layered perovskite F4MgRb2 by PBEsol, quasi-harmonic to first order, at constant pressure, with the electrons' part, if any → heat capacity at constant pressure at 300 K by PBEsol 163.1 J/(mol K)
ordered Sn0.125Si0.875 (space group P-43m) by PET-OMAD-S (machine-learned potential) → mean linear expansion coefficient α at 300 K 2.459 10⁻⁶/K, Grüneisen γ(300 K) 0.366, isobaric heat capacity Cp at T = 300 K 20.82 J/(mol K), S at 298.15 K 23.34 J/(mol K)
Pa2CuSi3 (space group P-6m2) by PBEsol, quasi-harmonic to first order, at constant pressure → heat capacity at constant pressure at 300 K by PBEsol 141.0 J/(mol K)
hexagonal B2Ti by PBEsol → S at 298.15 K 27.168 J/(mol K) [experiment: standard entropy = 28.5 J/(mol K) (hexagonal, 298 K)]
S4SnZr (space group I-4) by PBEsol → minimum optical phonon frequency ω_min at the Γ point (imaginary modes negative) 59.11 cm⁻¹, average high-frequency dielectric constant 6.138, mean linear expansion coefficient α at 300 K 24.36 10⁻⁶/K, Grüneisen γ(300 K) 0.439, isobaric heat capacity Cp at T = 300 K 136.98 J/(mol K), S at 298.15 K 216.96 J/(mol K)
B6Mo2Ta (space group R-3m) by PBEsol → mean linear expansion coefficient α at 300 K 6.206 10⁻⁶/K, Grüneisen γ(300 K) 1.832, isobaric heat capacity Cp at T = 300 K 152.37 J/(mol K), S at 298.15 K 140.76 J/(mol K)
hcp Lu by PBEsol → minimum optical phonon frequency ω_min at the Γ point (imaginary modes negative) 71.96 cm⁻¹, mean linear expansion coefficient α at 300 K 8.592 10⁻⁶/K, linear thermal expansivity normal to the c-axis at 300 K 5.658 10⁻⁶/K, linear expansion coefficient α∥c at 300 K 14.46 10⁻⁶/K, Grüneisen γ(300 K) 0.848, isobaric heat capacity Cp at T = 300 K 25.85 J/(mol K) [experiment: linear thermal expansion coefficient = 9.9 10⁻⁶/K (polycrystal, 295 K, CRC Handbook value), linear thermal expansion coefficient = 4.8 10⁻⁶/K (in the basal plane, 295 K, CRC Handbook rare-earth table), linear thermal expansion coefficient = 20 10⁻⁶/K (along c, 293 K), Grüneisen parameter = 1.15 (hcp), heat capacity = 27.1 J/(mol K) (hexagonal, 298 K)]
ordered Al0.75In0.25P (space group P-43m) by PET-OMAD-S (machine-learned potential) → mean linear expansion coefficient α at 300 K 3.310 10⁻⁶/K, Grüneisen γ(300 K) 0.476, isobaric heat capacity Cp at T = 300 K 42.54 J/(mol K), S at 298.15 K 48.80 J/(mol K)
L12 Pd3Sc (space group Pm-3m) by PET-OMAD-S (machine-learned potential) → minimum optical phonon frequency ω_min at the Γ point (imaginary modes negative) 138.0 cm⁻¹, mean linear expansion coefficient α at 300 K 10.03 10⁻⁶/K, Grüneisen γ(300 K) 1.714, isobaric heat capacity Cp at T = 300 K 96.76 J/(mol K), S at 298.15 K 140.88 J/(mol K)
Lu5NiPb3 (space group P6_3/mcm) by PBEsol, quasi-harmonic to first order, at constant pressure, with the electrons' part, if any → heat capacity at constant pressure at 300 K by PBEsol 228.6 J/(mol K)
rock salt NTi (space group Fm-3m) by PBEsol → mean linear expansion coefficient α at 300 K 6.525 10⁻⁶/K, Grüneisen γ(300 K) 1.786, isobaric heat capacity Cp at T = 300 K 37.22 J/(mol K), S at 298.15 K 29.38 J/(mol K) [experiment: linear thermal expansion coefficient = 9.35 10⁻⁶/K (δ, 293 to 1273 K), heat capacity = 8.9 cal/(mol K) (298 K), standard entropy = 30.24 J/(mol K) (osbornite, 298 K)]
LuN4Ti3 (space group Pm-3m) by PBEsol → mean linear expansion coefficient α at 300 K 8.197 10⁻⁶/K, Grüneisen γ(300 K) 2.025, isobaric heat capacity Cp at T = 300 K 158.00 J/(mol K), S at 298.15 K 141.04 J/(mol K)
ordered CdTe0.75Se0.25 (space group Cm) by PET-OMAD-S (machine-learned potential) → mean linear expansion coefficient α at 300 K 4.535 10⁻⁶/K, Grüneisen γ(300 K) 0.466, isobaric heat capacity Cp at T = 300 K 48.68 J/(mol K), S at 298.15 K 94.06 J/(mol K)
CdCu2GeO4 (space group C222), element: Cu by r2SCAN, harmonic, at constant volume (remark: relaxed again to a b axis 10% shorter than its try's) → harmonic vibrational heat capacity at 298 K calculated with r2SCAN 156.0 J/(mol K)
delafossite LaCuO2 (space group R-3m) by PBEsol, quasi-harmonic to first order, at constant pressure → heat capacity at constant pressure at 300 K by PBEsol 84.4 J/(mol K)
Ag3AuMg4 (space group Im-3m) by PBEsol → mean linear expansion coefficient α at 300 K 20.20 10⁻⁶/K, Grüneisen γ(300 K) 2.105, isobaric heat capacity Cp at T = 300 K 197.76 J/(mol K), S at 298.15 K 304.08 J/(mol K)